ThTa4O12 (I4/mmm) by r2SCAN meta-GGA => electron effective mass m* 0.52 m_e
C16H12N2O5Zn (P2_1) by r2SCAN+rVV10 => electron effective mass mn* (density of states) 19 m_e, electron effective density of states (Nc) at 300 K 2.1e+21 cm^-3, energy offset of the second conduction band from the first 0.00 eV, hole effective mass mp* 10 m_e, hole density-of-states effective mass 10 m_e, effective density of states for holes at T = 300 K 7.9e+20 cm^-3
NaCuZrS3 (Cmcm) by HSE06 with spin–orbit coupling => S_undoped(900 K) 43 μV K⁻¹
Fe4Co2PdNi (P4mm) by LDA (VWN) => near-Fermi-level density of states (DOS, window half-width ≈ 0.2 eV) 1.011 states/eV per atom, spin polarization near the Fermi level -66.98 %, highest spin moment of any atom 2.756 μB
A15 V3Ge (Pm-3n) by vdW-DF2 => elastic stiffness c33 218 GPa, elastic stiffness c44 32.6 GPa, elastic stiffness c66 32.6 GPa; vs lab value: C44 69.8 GPa (at room temperature, by ultrasonic pulses, on a single crystal)
CaUO3 (Pmma) by HSE06 hybrid DFT => maximum absolute local magnetic moment on U (atomic-sphere integration) 1.50 μB
AlF3(10-14)/Rh(111) by r2SCAN+rVV10 (remark: an idealized interface; this method failed its lab check) => reciprocal of the relaxed-ion interface capacitance per unit area -7.3 m²/F, ΔEOT (relaxed ions) -2.5 Å
FeMoO4Cl (P4/nmm), 2D sheet, 1 monolayer by optB88-vdW (remark: not the ground state) => cleavage energy 0.57 J m-2